Calculated properties

The point defect O_P in CuPt-ordered GaAs₀.₅P₀.₅ was studied in r²SCAN with HSE06 band edges (remark: further charges may be stable), where its emission linewidth at 300 K for hole capture by the 0 charge state equals 0.37 eV.
Within r2SCAN, La2RhPd3In2 [P3m1] is found to have a shear modulus G of 29.5 GPa, an E of 79.5 GPa, a Poisson's ratio ν of 0.35, a calculated density of 8.83 g/cm^3, a B of 86.1 GPa and a universal elastic anisotropy index of 0.14.
Within r2SCAN, the (0001) surface of MnCo3Al2 [P-3m1] (ending in half a plane of Co over Al, Co and Al and, on the other side, ending in half a plane of Co over Al, Co and Mn) is found to have a mean surface excess energy per unit area of 2.52 J/m² and a tensile surface stress averaged over both faces and all in-plane directions of 1.4 N/m.
Within r²SCAN+rVV10 with HSE06 band edges, the point defect V_Se in BaAg₂SnSeS₃ [P1] (at the chemical potential limit most favorable to the defect) (remark: further charges may be stable) is found to have a defect formation enthalpy with the Fermi energy at midgap of 1.20 eV.
Na₂CaNbF₈ [I-4m2] was studied in r2SCAN, where its distance to the convex hull equals 34 meV per atom, its cohesion energy equals 4.91 eV per atom and its calculated density equals 3.73 g/cm^3.
La₆AgGa₅ [Immm] was studied in r2SCAN, where its bare conduction-electron plasma energy E_p equals 2.26 eV, its lowest of the three principal unscreened plasma energies equals 2.02 eV, its lowest plasmon energy ħω_pl equals 12.21 eV, its localised surface plasmon Q factor (−ε_1/ε_2) for 633 nm light equals 0.20, its solar absorptivity of the opaque material equals 39 % and its luminous transmittance of a 10 nm thick film equals 21 %.
α-SnS was studied in r²SCAN0, where its theoretical band gap equals 2.17 eV. In the lab, SnS (Pnma) shows a band gap of 1.05 eV (alpha-SnS, orthorhombic Pnma).
φ-AgIn₂ [I4/mcm] was studied in r2SCAN, where its plasma energy ħω_p equals 8.2 eV, its rms electron speed at E_F equals 1.25 ×10⁶ m/s, its ħω_ln equals 6.9 meV, its coupling-weighted RMS phonon energy equals 8.6 meV, its Eliashberg function moment 2∫ω α²F(ω) dω equals 59 meV² and its phonon energy at which the cumulative electron-phonon coupling λ(ω) reaches half its total equals 6.4 meV.
Within r²SCAN+rVV10, GdAgTe2 [P-421m] is found to have an electron effective mass of 0.65 m0.
The (110) surface of BaSrTi2O6 [I4mm] (ending in BaSrO2 over Ti2O4, from the bulk band edges) was studied in HSE06, where its E_vac − E_VBM equals 3.98 eV.
Ag2HgGeSeS3 [Cm] was studied in r²SCAN shifted to the HSE06 gap, where its long-wavelength index of refraction equals 2.75, its high-frequency relative permittivity equals 7.55, its refractive index n (λ = 589 nm) equals 2.94, its birefringence Δn at long wavelengths equals 0.079, its birefringence at 589 nm equals 0.158 and its absorption threshold for vertical transitions at α = 1 μm⁻¹ equals 1.10 eV.
W₃S₂Se₄ [P3m1] (uniaxial strain ε = +0.5% along [11-20]) was studied in HSE06+D3, where its a equals 3.225 angstrom, its c-axis lattice parameter equals 19.97 angstrom, its calculated density equals 8.575 g/cm^3, its average nearest-neighbor distance equals 2.473 angstrom, its shortest center-to-vertex distance in the W coordination polyhedron equals 2.408 angstrom and its longest center-to-vertex distance in the W coordination polyhedron equals 2.509 angstrom.
ordered Sn₀.₈Ge₀.₂S [I4] was studied in r²SCAN + spin-orbit coupling, where its magnitude of the valence-band spin splitting equals 60 meV, its valence-band linear Rashba/Dresselhaus spin-splitting coefficient equals 0.70 eV Å and its CB spin splitting equals 140 meV.
RbV₃F₉ [P6/mmm] was studied in r²SCAN+U, where its bare conduction-electron plasma energy E_p equals 1.16 eV, its lowest of the three principal unscreened plasma energies equals 0.65 eV, its lowest plasmon energy ħω_pl equals 1.16 eV, its threshold photon energy ħω_ib for interband absorption equals 5.45 eV, its spectral width of the transmission window above the plasmon equals 4.29 eV and its solar absorptivity of the opaque material equals 91 %.
Within r2SCAN, CeMg₂Rh₃ [P-3m1] is found to have a Bader partial charge averaged over Ce sites of 1.25 e, a Bader partial charge averaged over Mg sites of 1.57 e and a Bader partial charge averaged over Rh sites of -1.46 e.
Y₂NiPdAs₂ [Pmc2₁] (uniaxial strain ε = +0.8% along [010]) was studied in r2SCAN, where its a equals 4.135 angstrom, its cell length b equals 7.293 angstrom, its c-axis lattice parameter equals 7.621 angstrom, its calculated density equals 7.120 g/cm^3, its average nearest-neighbor distance equals 2.581 angstrom and its shortest center-to-vertex distance in the Ni coordination polyhedron equals 2.333 angstrom.
KLi2(OH)3 [P21/m] was studied in the RPA on the volume (on r²SCAN's orbitals), where its V_RPA equals 9.50 Å³/atom.
Cs₆OS₂ [P2₁/c] was studied in HSE06, where its theoretical smallest valence-to-conduction band separation at the same k-point equals 2.94 eV and its theoretical band gap with SOC equals 2.93 eV.
Within r²SCAN with HSE06 band edges, the point defect Hᵢ in olivine-type Mg₂GeSe₄ (at the chemical potential limit most favorable to the defect) is found to have a defect formation enthalpy with the Fermi energy at midgap of 1.46 eV.
Within r²SCAN+rVV10, Cu2CdSnTeSe3 [Cm] is found to have an incompressibility of 60 GPa.
Within PBEsol, the TaMoN₂(11-20) surface [P-6m2] (thickness t = 4.3 Å) is found to have a density of electronic states g(E) within roughly 0.2 eV on either side of the Fermi level of 0.615 states/eV per atom.
Within r2SCAN, CaMgHf₂O₆ [P4₂/nmc] is found to have an incompressibility of 186 GPa.
Within r²SCAN+rVV10, CsTl₄Sb₂ [Cmmm] is found to have a bare conduction-electron plasma energy E_p of 2.90 eV, a lowest of the three principal unscreened plasma energies of 2.54 eV, a lowest plasmon energy ħω_pl of 10.07 eV, a localised surface plasmon Q factor (−ε_1/ε_2) for 633 nm light of 0.24, a solar absorptivity of the opaque material of 45 % and a luminous transmittance of a 10 nm thick film of 27 %.
Within r²SCAN+rVV10, AgAlTeS [Cc] is found to have an energy separation ΔE to the next valence band of 0.33 eV.
The Ga–Mo exchange defect in cubic GaMo₄S₈ (charge: 0) was studied in r2SCAN, where its energy required to interchange two atoms on nearby lattice sites equals 3.11 eV.
RuZn3 [Pm-3m] was studied in r2SCAN, where its electric field gradient V_zz at Ru equals 0.00 ×10²¹ V/m², its electric field gradient V_zz at Zn equals 6.36 ×10²¹ V/m², its η_Q(Zn) equals 0.00, its size of the Zn NMR quadrupolar coupling C_Q equals 18.8 MHz and its highest NQR transition frequency for Zn equals 5.63 MHz.
Within PBEsol, Ga3BP4 [R3m] is found to have a lowest Γ-point phonon frequency excluding acoustic modes (imaginary reported as negative) of 68.28 cm^-1.
Pd8Si [I4/mmm] was studied in r2SCAN, where its ΔH_f equals -0.19 eV per atom.
the cubic zinc sulfide (111)A/erbium oxyselenide (0001) heterojunction was studied in r²SCAN+rVV10 with HSE06 band edges (remark: 4f levels left out), where its VBO (ZnS relative to Er₂O₂Se) equals -0.595 eV and its CBO (ZnS relative to Er₂O₂Se) equals -0.165 eV.
FeCo (110) on a tungsten diselenide (0001) substrate was studied in r²SCAN+rVV10, where its shortest film–substrate distance equals 2.49 angstrom and its interface dipole potential equals 0.66 eV.
Within r²SCAN+U, hexagonal CsMnF₃ [P6₃/mmc] is found to have an electron effective mass of 0.47 m0.
Within MS1, YFeB [P4/nmm] (+3% biaxial strain in the (001) plane, other dimensions held) (remark: doubtful: it relaxed to a cell whose proportions differ from the given one's by over 8%) is found to have a magnetic moment per atom of 0.52 μB/atom.